Calculated properties

Q: What does r2SCAN+rVV10 give for KTlC4 (No. 164)?
A: The density ρ is 4.37 g cm⁻³, the energy relative to competing phases is -1 meV/atom, the cohesive energy Ec is 5.76 eV/atom and the density of states at the Fermi energy is 0.22 per eV per atom.

Task: estimate the PBE result for RuVN2 (No. 187).
Answer: E_f -0.37 eV/atom

Q: What does PBEsol give for PdAu2O4 (No. 65)?
A: The calculated energy gap is 0.19 eV.

Q: What does r²SCAN give for SrLaMn2O6 (Fm-3m)?
A: The highest magnetic moment on any atom is 2.96 μ_B, the magnetisation μ0M is 0.72 T, the absolute value of the spin polarization at EF is 100 % and the energy of the lowest non-ferromagnetic order relative to the ferromagnetic state is 18 meV per magnetic atom.

Task: estimate the SCAN result for zinc-blende InP (F-43m) (-0.5% uniaxial strain along [111]).
Answer: elastic strain energy 0.382 meV/atom and axial stress under uniaxial loading (tensile positive) -0.639 GPa

Q: What does r2SCAN+rVV10, from the optical spectrum give for ThHfZr2N4 (No. 160)?
A: The Drude plasma frequency is 5.59 eV.

Q: What does r²SCAN give for K7Pb8 (No. 166)?
A: The net spin moment is 0.00 Bohr magnetons per atom.

Task: estimate the r²SCAN result for ordered Rb0.75Na0.25Ge (No. 9).
Answer: volume 34.8 Å3/atom

Q: What does PBEsol give for Mg3Co4Si4 (No. 217)?
A: The E_f is -0.42 eV/atom.

Q: What does PBE give for TaNbVSi6 (P2)?
A: The a is 4.714 angstrom, the unit cell dimension b is 6.526 angstrom, the unit-cell parameter c is 4.755 angstrom, the density ρ is 6.447 g cm⁻³, the mean nearest-neighbour (NN) spacing is 2.534 angstrom and the interaxial angle β in the conventional cell is 119.7 °.

Q: What does r²SCAN give for Co5H (No. 164)?
A: The highest magnetic moment on any atom is 1.99 μ_B, the magnetisation μ0M is 1.84 T, the absolute value of the spin polarization at EF is 72 % and the energy of the lowest non-ferromagnetic order relative to the ferromagnetic state is 24 meV per magnetic atom.

Task: estimate the an independent-particle absorption spectrum (r2SCAN+rVV10, shifted to HSE06's gap) result for Na2Sr(OH)2S·6H2O (P4mm) (gap: HSE06, wavelength: 589, thickness: 500).
Answer: calculated optical absorption edge minus bandgap 0.08 eV, refractive index at a wavelength of 589 nm 1.66 and optical birefringence at 589 nm 0.009

Task: estimate the PET-MAD-S 1.6 (machine-learned potential) result for rock-salt calcium selenide (ε_biax = -2% in the (001) plane).
Answer: elastic strain energy 8.818 meV/atom and direction-averaged in-plane stress σip (positive for tension) -2.830 GPa

Q: What does r2SCAN+rVV10 give for Rb2LiAgPo2 (No. 115)?
A: The density ρ is 5.69 g cm⁻³, the energy relative to competing phases is 5 meV/atom and the cohesive energy Ec is 2.73 eV/atom.

Q: What does r2SCAN+U give for PbV3O6(PO4) (P21/c)?
A: The density ρ is 4.62 g cm⁻³ and the energy relative to competing phases is 14 meV/atom.

Q: What does PBE give for ordered Sn0.125Si0.375Ge0.5 (No. 215) (ε_biax = -2% in the (001) plane)?
A: The min. optical phonon freq. at Γ (imag. as negative) is 67.73 cm⁻¹.

When SrTe (Fm-3m) is measured, the smallest direct gap is 3.6 eV (optical spectroscopy).
Q: What does PBE0 give for rock-salt strontium telluride (No. 225)?
A: The calculated energy gap is 3.17 eV.

Task: estimate the a learned potential, harmonic, on a structure that the potential relaxed and DFT didn't result for SrCaTi2O6 (No. 26).
Answer: lowest Γ-point optical phonon frequency from a machine-learned potential (negative if imaginary) 48 cm⁻¹, highest zone-centre mode wavenumber from an ML force field neglecting LO/TO splitting 850 cm⁻¹, lowest cell-doubling zone-boundary phonon frequency (MLIP, imaginary modes shown as negative) 81 cm⁻¹, frequency of the most unstable phonon mode with a machine-learned interatomic potential (negative, or 0 if all modes are stable) 0 cm⁻¹, phonon ω_max (MLIP) 855 cm⁻¹ and average phonon frequency from a machine-learning interatomic potential 346 cm⁻¹

Measurements on NaMgF3 (neighborite, Pnma) find a density of 3.06 g/cm³ (calculated from X-ray cell).
Task: estimate the r²SCAN result for cubic sodium magnesium fluoride.
Answer: density ρ 2.95 g cm⁻³, energy relative to competing phases 50 meV/atom and cohesive energy Ec 4.55 eV/atom

Experimentally, Y3Ni13B2 (phase not stated) has a saturation moment per atom of 0.0139 μB (5 K, in 5 T, weak ferromagnetism).
Q: What does PBE give for Y3Ni13B2 (No. 191)?
A: The highest magnetic moment on any atom is 0.30 μ_B, the magnetisation μ0M is 0.07 T, the absolute value of the spin polarization at EF is 43 % and the energy of the lowest non-ferromagnetic order relative to the ferromagnetic state is 0.0 meV per magnetic atom.

Q: What does LDA (VWN) give for ScAl2N3 (No. 156)?
A: The calculated energy gap is 2.85 eV.

As measured, BiSeBr (Pnma) has a smallest direct gap of 1.54 eV (film, room-temperature photoluminescence peak).
Task: estimate the HSE06 result for BiSeBr (bismuth selenobromide) (No. 62).
Answer: calculated minimum direct energy gap 2.37 eV

Q: What does r²SCAN give for (H3O)LiSeO4 (P1)?
A: The net spin moment is 0.00 Bohr magnetons per atom.

Q: What does r²SCAN give for SrCuScS3 (No. 63)?
A: The optical dielectric constant is 6.83, the wavenumber of the lowest optical phonon at the Γ point is 69 cm⁻¹ and the wavenumber of the highest vibrational mode at the Brillouin zone center with TO–LO splitting is 345 cm⁻¹.